Computed values

| formula | space group | system | method | remark | result | lab value |
|---|---|---|---|---|---|---|
| AlAs$_{2}$LiO$_{7}$ | C2 | - | hybrid DFT (HSE06) | - | computed bandgap 5.7 eV | - |
| ordered Mg$_{0.5}$Hg$_{0.5}$S | P$\bar{4}$m2 | -1% (001) biaxial strain | DFT (PBEsol) | - | lowest q = 0 optical phonon frequency ν$_{opt}$ (minus sign if imaginary) 50.56 1/cm; mean phonon thermal conductivity κ$_{ph}$ at a temperature of 300 K 2.618 W m-1 K-1; phonon thermal conductivity κ$_{ph}$ in the plane normal to c at 300 K 3.161 W m-1 K-1; κ$_{L}$ along the c axis at 300 K 1.532 W m-1 K-1; lattice thermal conductivity (κ$_{xx}$ + κ$_{yy}$ + κ$_{zz}$)/3 at 300 K with one isotope per element 2.646 W m-1 K-1 | - |
| TiMoGe | P3m1 | - | DFT (PBEsol) | - | direction-averaged ρλ 16.71 10⁻¹⁶ Ω m²; ρ$_{0λ}$ within the basal plane 16.24 10⁻¹⁶ Ω m²; ρλ along the c-axis 17.72 10⁻¹⁶ Ω m²; Poisson's ratio (Hill) 0.424; polycrystalline longitudinal sound velocity 5.043 km/s; aggregate shear-wave velocity V$_{S}$ 1.829 km/s | - |
| B1 lead monoselenide | - | - | DFT (PBE) | doubtful | coefficient of linear expansion at 300 K averaged over the three principal axes 27.50 ppm/°C; Grüneisen γ(300 K) 2.819 | linear thermal expansion coefficient = 19.5 10⁻⁶/K (298 K), Grüneisen parameter = 2 (powder, 298 K, thermodynamic) |